{"compound": "barium trifluoromethanesulfonate (BaC2S2O6F6)", "space_group": "C2/c", "method": "r2SCAN+rVV10", "stiffness coefficient c46 [GPa]": -0.9}
{"compound": "LuSi", "space_group": "Cmcm", "method": "GGA-PBEsol", "V/N [Å³ per atom]": 19.4}
{"compound": "IrCaGe3", "space_group": "I4mm", "method": "HSE06 hybrid DFT", "density of electronic states g(E) within roughly 0.2 eV on either side of the Fermi level [states/eV per atom]": 0.275}
{"compound": "SnScAgO4", "space_group": "I-4", "method": "GGA-PBEsol", "remark": "doubtful", "directional harmonic mean hole mass ⟨1/m_h*⟩⁻¹ [m_0]": 4.354}
{"compound": "MgWO4", "space_group": "P2/c", "method": "r2SCAN meta-GGA", "bulk modulus K [GPa]": 131, "expt.": "bulk modulus 160 GPa (wolframite, powder, high-pressure x-ray diffraction)"}
{"compound": "Fr2TlFeO4", "space_group": "I-4", "method": "r2SCAN+U shifted to the HSE06 gap", "ordinary refractive index at 589 nm": 2.20, "RI at 589 nm (along c)": 2.13}
{"compound": "(O2)PbF5", "space_group": "P-1", "method": "r2SCAN+rVV10", "site-resolved magnetic moment (O) [μ_B]": 0.28}
{"compound": "hexagonal BaAl2O4", "space_group": "P63", "method": "r2SCAN meta-GGA", "computed band gap of the nonpolar reference structure [eV]": 4.72}
{"compound": "6H-carborundum", "space_group": "P6_3mc", "system": "C monovacancy, Wyckoff site 2b, x = 1/3, y = 2/3, z = 0.04", "method": "r2SCAN with HSE06 band edges", "(+1/+2) level relative to the valence band maximum [eV]": 1.69, "(+1/+2) level's depth below the conduction band minimum [eV]": 1.23, "(0/+1) level relative to the valence band maximum [eV]": 1.92, "(0/+1) level's depth below the conduction band minimum [eV]": 0.99, "(-1/0) level relative to the valence band maximum [eV]": 2.81, "(-1/0) level's depth below the conduction band minimum [eV]": 0.10}
{"compound": "MgAgY2", "space_group": "Fm-3m", "method": "PET-OMat-S (machine-learned potential)", "bulk modulus K [GPa]": 50}
{"compound": "Sb8Te3(01-18) surface", "space_group": "R-3m", "method": "r2SCAN+rVV10", "E_vac − E_F [eV]": 4.27}
{"compound": "BiPd6Ba2P", "space_group": "Pmmn", "method": "r2SCAN meta-GGA", "Fermi-level DOS including spin-orbit effects [per eV per atom]": 0.44}